DFT results

- thortveitite-type Sc2Ge2O7: r2SCAN meta-GGA density 4.20 g/cm³, energy above competing phases 10 meV/atom, cohesive energy 6.01 eV/atom
- tetragonal OsTcO6 (#123), under 4 GPa: RPBE density of states within about 0.2 eV of the Fermi level 0.305 states/eV per atom
- trigonal LiSc3Al2 (#164): r2SCAN meta-GGA density 2.73 g/cm³, energy above competing phases 20 meV/atom, cohesive energy 3.80 eV/atom, states at Fermi level 0.76 per eV per atom
- trigonal HfSiC2 (#156), uniaxial strain ε = -0.8% along [1-100]: r2SCAN meta-GGA calculated band gap 1.33 eV
- orthorhombic LiGeON (#29): PBE0 calculated least direct gap 5.84 eV, density 4.18 g/cm³
- hexagonal Mg2HfAl5B4 (#187), wavelength: 532, thickness: 10: DFT (PBEsol) least plasma energy over polarisations 4.34 eV, reflectance at 532 nm 84 %, plasmonic quality −ε1/ε2 at 532 nm 1.82, lightness L* 94, redness a* -1, yellowness b* 2
- tetragonal RhAl5 (#140): r2SCAN meta-GGA density 4.00 g/cm³, energy above competing phases 9 meV/atom, cohesive energy 4.36 eV/atom, states at Fermi level 0.29 per eV per atom
- orthorhombic Sc3GaS6 (#36): DFT (PBEsol) volume 19.2 Å³ per atom
- rhombohedral TaNbS4 (#160): r2SCAN+rVV10 density 5.65 g/cm³, energy above competing phases 2 meV/atom, states at Fermi level 0.58 per eV per atom
- rhombohedral MgGa2O4 (#160): r2SCAN meta-GGA calculated least direct gap 3.31 eV
- KPS3 (Immm): HSE06 hybrid DFT calculated band gap 2.72 eV
- rhombohedral CoAl3O6 (#146): r2SCAN meta-GGA density 4.60 g/cm³, energy above competing phases 24 meV/atom, cohesive energy 6.04 eV/atom
- trigonal LaLuO3 (#156): DFT (PBEsol) static dielectric constant 21.2; vs experiment: LaLuO3 (perovskite, Pnma): static permittivity 22 (single crystal)
- Au-covered Pd(111): PBE d-band centre -3.36 eV, lowest exchange energy with the second layer 0.19 eV, height of OH above the scaling line 0.16 eV, overpotential of oxygen reduction 0.852 V
- hexagonal Mn2NiBi2 (#186): r2SCAN meta-GGA largest atomic moment 4.09 μB, magnetisation 0.90 T, size of the spin polarisation at Fermi level 48 %, lead of parallel spins over the best other order 95 meV per magnetic atom
- orthorhombic Zn(HCO2)2 (#44): r2SCAN meta-GGA volume 10.5 Å³ per atom
- hexagonal K2SrP6 (#187): LAK formation energy -0.59 eV per atom
- hexagonal UZr2 (#187): r2SCAN meta-GGA (remark: the crystal is unstable) energy given off in reacting with ice 6.79 eV per molecule
- triclinic Ba2CrF6 (#2): DFT (PBEsol) density 5.32 g/cm³
- chalcopyrite CuGaTe2: r2SCAN meta-GGA electronic permittivity by r2SCAN 11.71; vs experiment: electronic permittivity 8 (chalcopyrite, from refractive index squared)
- orthorhombic BaTiO3 (#62): r2SCAN meta-GGA calculated band gap 2.55 eV; vs experiment: BaTiO3 (tetragonal perovskite): band gap 3.2 eV (approximate value)
- monoclinic Ge5STe4 (#8), (001) biaxial strain, ε = +2.4%: DFT (PBE) calculated band gap 0.40 eV
- orthorhombic BaYFeO4 (#62): r2SCAN+U density 5.97 g/cm³, energy above competing phases -19 meV/atom
- YTaO4 (I41/amd): DFT (PBEsol) static dielectric constant 12.3
- cubic BaF2 (Fm-3m): PBE+D3(BJ)+SOC volume 19.5 Å³ per atom; vs experiment: volume 19.86 Å³/atom (diffraction)
- Pr2Sn2O7 (Fd-3m): r2SCAN meta-GGA density 6.91 g/cm³, energy above competing phases -127 meV/atom
- orthorhombic Ge2SeBr2 (#31): r2SCAN+rVV10 volume 27.9 Å³ per atom
- rhombohedral perovskite LaAlO3, (0001) biaxial strain, ε = +1%: DFT (PBEsol) lowest optical phonon at the zone centre (negative if imaginary) 56.11 cm⁻¹, mean lattice thermal conductivity at 300 K 8.058 W/(m K), lattice thermal conductivity across the c axis at 300 K 7.326 W/(m K), lattice thermal conductivity along the c axis at 300 K 9.521 W/(m K), mean lattice thermal conductivity at 300 K with a single isotope of each element 8.064 W/(m K); vs experiment: unstrained LaAlO3 (R-3c): thermal conductivity 11.5 W/(m K) (295 K, dc heated bar), thermal conductivity 0.32 W/(cm K) (single crystal, substrate at superconducting YBCO bolometer operating temperature)
- α-TiNBr (Pmmn): r2SCAN+D4 density 4.25 g/cm³
- monoclinic N2S3Cl2 (#4): r2SCAN+D4 formation energy 0.18 eV per atom
- elpasolite Cs2LiLaBr6: r2SCAN+rVV10 density 4.22 g/cm³, energy above competing phases 14 meV/atom, cohesive energy 3.74 eV/atom; vs experiment: Cs2LiLaBr6 (elpasolite, Fm-3m): density 4.1 g/cm³ (approximate value, Ce-doped)
- AlBP2 (P-4m2), at 10 GPa: r2SCAN meta-GGA hole mass (harmonic mean over directions) 0.318 m_e